| Compound | Space group | Case | Theory | Remark | Computed energy band gap [eV] | lab value |
|---|---|---|---|---|---|---|
| YInTeO6 | P312 | - | HSE06 hybrid DFT | - | 4.6 | - |
| triclinic Ag2 Bi1 S3 | P1̄, No. 2 | - | HSE06 hybrid DFT | - | 0.0 | - |
| trigonal Ca2 F9 K3 V1 | P3̄m1, No. 164 | - | r²SCAN+U | - | 2.0 | - |
| double perovskite Cs₂KBiF₆ | - | - | GW (G0W0 from r²SCAN) | - | 8.3 | - |
| FeGa2 | Pmmm | - | HSE06 hybrid DFT | - | 0.0 | - |
| monoclinic Mo1 Sb2 Se1 | P2₁/c, No. 14 | - | HSE06 hybrid DFT | - | 0.0 | - |
| double perovskite NiMnSc₂O₆ | - | - | HSE06 hybrid DFT | - | 3.1 | - |
| trigonal Al2 C4 Mo3 V3 | P3m1, No. 156 | - | HSE06 hybrid DFT | - | 0.0 | - |
| monoclinic C5 Cl2 La4 | C2/m, No. 12 | - | r2SCAN meta-GGA | - | 0.0 | - |
| orthorhombic Ag1 Au1 Ba4 O6 | Cmcm, No. 63 | - | PBEsol+D3 | - | 1.8 | - |
| tetragonal ordered Ga₀.₂Al₀.₈P | I4̄m2, No. 119 | with the lattice vectors of GaAl₄As₅ | SCAN | - | 2.1 | - |
| triclinic Ge4 O3 S5 | P1, No. 1 | - | DSH | - | 4.2 | - |
| triclinic Ga3 In1 Se5 | P1, No. 1 | - | HSE06 hybrid DFT | - | 2.6 | - |
| monoclinic Co1 P2 | P2₁/c, No. 14 | - | revPBE+D3 | - | 0.5 | band gap = 0.34 eV (powder, temperature dependence of resistivity) |
| NdIr5 | P6/mmm | - | r2SCAN meta-GGA | 4f levels left out | 0.0 | - |
| triclinic Cl3 Cu1 Ga1 I1 | P1, No. 1 | - | HSE06 hybrid DFT | - | 3.6 | - |
| Bi2AmO4At | P4/mmm | - | HSE06 hybrid DFT | - | 1.2 | - |
| orthorhombic O2 Ta1 Ti3 | Cmcm, No. 63 | - | r2SCAN meta-GGA | - | 0.0 | - |
| TiWVC3 | P3m1 | +1% biaxial strain in the (10-10) plane, other dimensions held | r2SCAN meta-GGA | - | 0.0 | - |
| LuIn3O6 | P1 | - | HSE06 hybrid DFT | - | 3.2 | - |
| monoclinic Cs2 Mg1 S4 Si1 | C2/c, No. 15 | - | HSE06 hybrid DFT | - | 3.6 | - |
| tetragonal Ge1 Hg1 Se4 Tl2 | I4̄2m, No. 121 | - | HSE06 hybrid DFT | - | 1.2 | band gap = 1.28 eV (tetragonal I-42m, 300 K, optical absorption) |
| MnWO4 | C2/c | - | HSE06 hybrid DFT | - | 3.3 | - |
| CaMg6 | Pnma | - | r2SCAN meta-GGA | - | 0.0 | - |
| Ta3WCo2 | Fmm2 | -0.75% biaxial strain in the (001) plane | HSE06 hybrid DFT | - | 0.0 | - |
| I-Cu₂WS₄ | - | - | DD-r²SCANH with spin-orbit coupling | - | 2.6 | band gap = 2.1 eV (powder, diffuse reflectance) |
| beta-Zn(OH)Cl | - | - | HSE06 hybrid DFT | - | 5.4 | - |
| rhombohedral Pb4 S1 Se2 Te1 | R3m, No. 160 | external pressure of 2 GPa | mBEEF | - | 0.7 | - |
| CsRb3Te2 | P-4m2 | - | DFT-LDA | - | 1.7 | - |
| cubic Cs3 F6 Sc1 | Fm3̄m, No. 225 | - | WC | - | 6.4 | - |
| rhombohedral Ge1 Sc2 Se6 Si1 | R3, No. 146 | -3% isotropic strain within the (0001) plane | PBE0 | - | 2.4 | - |
| cubic F6 Hf1 V1 | Fm3̄m, No. 225 | - | HSE06 hybrid DFT | - | 3.8 | - |